{"compound": "Ag3 Cl8 Re1", "space_group": "C222, No. 21", "method": "HSE", "computed E_gap [eV]": 0.00}
{"compound": "HfBe8Sn7As16", "space_group": "I-4", "system": "(121) surface", "method": "r²SCAN", "remark": "may be polar", "surface energy per unit area [J/m^2]": 0.95}
{"compound": "I4 In3 Rb1", "space_group": "Cmmm, No. 65", "method": "r²SCAN", "GH [GPa]": 5.57, "Hill-averaged Young's modulus [GPa]": 14.83, "isotropic Poisson ratio (VRH)": 0.332, "aggregate compressional wave velocity VP [km/s]": 2.253, "polycrystalline transverse sound velocity [km/s]": 1.130}
{"compound": "Al1 Au3", "space_group": "Immm, No. 71", "method": "r²SCAN", "closest Au–Al contact distance [angstrom]": 2.63}
{"compound": "SrAg2Zn10", "space_group": "Fmmm", "method": "r²SCAN", "Sr 4d contribution to N(EF) in states per eV per Sr atom": 1.24, "Ag 4d contribution to N(EF) in states per eV per Ag atom": 0.061, "Zn 3d contribution to N(EF) in states per eV per Zn atom": 0.007}
{"compound": "Au5 Ga4 Sr2", "space_group": "Fmmm, No. 69", "method": "r²SCAN", "plasma energy [eV]": 4.38, "Fermi velocity vF (rms) [×10⁵ m/s]": 6.44, "interconnect figure of merit ρλ [×10⁻¹⁶ Ω m²]": 17.8, "smallest principal plasma frequency [eV]": 3.48, "maximum plasma energy ħω_p [eV]": 5.35, "ρλ product along the best axis [×10⁻¹⁶ Ω m²]": 13.1}
{"compound": "Co2 P2 Y1", "space_group": "I4/mmm, No. 139", "system": "-2.4% (100) biaxial strain", "method": "SevenNet-l3i5 (machine-learned potential)", "mean atomic volume [Å³/atom]": 13.5}
{"compound": "Na4Tl3AgO8", "space_group": "C2/m", "method": "r²SCAN", "distance to the convex hull [meV atom⁻¹]": 28, "cohesive energy Ec [eV/atom]": 3.34, "crystal density [g/cm³]": 7.32, "SOC-corrected formation energy [eV/atom]": -1.069}
{"compound": "Ca3 O12 Sr1 Ti4", "space_group": "Pm, No. 6", "method": "r²SCAN", "electron effective mass [m_e]": 0.91}
{"compound": "Cd1 Cl8 Pb1 Sr2", "space_group": "P2/m, No. 10", "method": "r2SCAN+rVV10", "average QTAIM atomic volume of Sr [Å³]": 18.8, "average QTAIM atomic volume of Pb [Å³]": 24.7, "average QTAIM atomic volume of Cd [Å³]": 16.2, "average QTAIM atomic volume of Cl [Å³]": 34.1}
{"compound": "SnF4", "space_group": "Ccce", "method": "r2SCAN+rVV10", "in-plane electron mass [m_e]": 0.46, "electron DOS mass mde [m_e]": 0.55, "Nc at room temperature [per cm³]": 1e+19, "energy difference between the first and second conduction bands [eV]": 3.54, "valence-band hole effective mass [m_e]": 5.6, "in-plane hole effective mass m*h,∥ [m_e]": 3.9}
{"compound": "amorphous (Al₂O₃)₀.₄₄₉(SiO₂)₀.₅₅₁", "method": "r2SCAN+rVV10", "remark": "a learned potential made the glass; this method failed its lab check; its conductivities tend to be low", "harmonic (Allen-Feldman) thermal conductivity at 100 K [W m⁻¹ K⁻¹]": 0.478, "harmonic (Allen-Feldman) thermal conductivity at 150 K [W m⁻¹ K⁻¹]": 0.715, "harmonic (Allen-Feldman) thermal conductivity at 200 K [W m⁻¹ K⁻¹]": 0.890, "harmonic (Allen-Feldman) thermal conductivity at 250 K [W m⁻¹ K⁻¹]": 1.02, "harmonic (Allen-Feldman) thermal conductivity at 400 K [W m⁻¹ K⁻¹]": 1.24, "harmonic (Allen-Feldman) thermal conductivity at 500 K [W m⁻¹ K⁻¹]": 1.31}
{"compound": "danburite (CaSi₂B₂O₈)", "experiment": "refractive index 1.633 (danburite, at 589 nm), size of the birefringence 0.006 (danburite, single crystal, at 589 nm)", "method": "revPBE", "remark": "of the electrons alone, at long wavelengths", "refractive index": 1.67, "linear birefringence": 0.00653}
{"compound": "Co4 Cu1 In1 Se8", "space_group": "F4̄3m, No. 216", "method": "r²SCAN", "square root of the per-axis mean-square displacement (MSD) of Cu at 298 K [angstrom]": 0.106, "square root of the per-axis mean-square displacement (MSD) of Co at 298 K [angstrom]": 0.070, "square root of the per-axis mean-square displacement (MSD) of In at 298 K [angstrom]": 0.084, "square root of the per-axis mean-square displacement (MSD) of Se at 298 K [angstrom]": 0.076}
{"compound": "Ag3 Mg2 O6 Ru1", "space_group": "C2/m, No. 12", "method": "r²SCAN", "⟨μ_spin(Ru)⟩ including induced moments [μB]": 3}
{"compound": "TiAg", "space_group": "P-3m1", "system": "4 + 4 superlattice", "experiment": "TiAg (P4/mmm): volume 17.17 Å³/atom (diffraction)", "method": "GGA-PBEsol", "mean atomic volume [Å³/atom]": 16.7}